r²SCAN gives ordered MgS0.6Se0.2Te0.2 (space group Imm2, orthorhombic) a calculated bandgap energy of 2.25 eV.
HSE06 gives ordered Ge0.5Si0.5Se2 (space group I-4, tetragonal) a calculated bandgap energy of 2.49 eV.
HSE06 predicts that Pd2Co3Pt2Ni (space group I-4m2) (+1.5% biaxial strain in the (100) plane) has a calculated bandgap energy of 0.00 eV.
HSE06 gives Mg5CdS2Se2Te2 (space group P1, triclinic) (fixed Mg5ZnS2Se2Te2 cell) a calculated bandgap energy of 2.70 eV.
rev-vdW-DF2 gives Sc2Te (space group P-3m1, trigonal) (fixed Sc2Se cell) a calculated bandgap energy of 0.00 eV.
HSE06 gives ordered K0.5Na0.5CuSe (space group P-3m1, trigonal) a calculated bandgap energy of 1.26 eV.
HSE06 gives SrZrSbAsO8 (space group Cm, monoclinic) a calculated bandgap energy of 4.76 eV.
HSE06 predicts that ordered GeSe0.75S0.25 (space group R3m, rhombohedral) has a calculated bandgap energy of 0.27 eV. Experimentally, GeSe0.75S0.25 (alloy, Pnma) has a band gap of 1.27 eV (nanostructure, diffuse reflectance).